Simulation summary

compound; symmetry; experiment; functional; V/N [Å³/atom]
α-quartz SiO2; P3121; volume 12.56 Å³/atom (diffraction); non-SCC DFTB (tight binding); 12.3
Mn4Ni3Pt; P4/mmm; -; r2SCAN; 13.1
WMoNi2Si2; Cmc2_1; -; r2SCAN; 12.1
Ca2CuH6; I4/mmm; -; r2SCAN; 9.4
T′-samarium cuprate; I4/mmm; -; r2SCAN; 13.1
CoC2N2H8(C2O4); C2/m; volume 8.70 Å³/atom (120 K, diffraction); r²SCAN+rVV10; 8.5
TiNb4Si3; I4/mcm; -; PBE; 15.9
AgCu3Co4O12; Im-3; -; r2SCAN; 8.8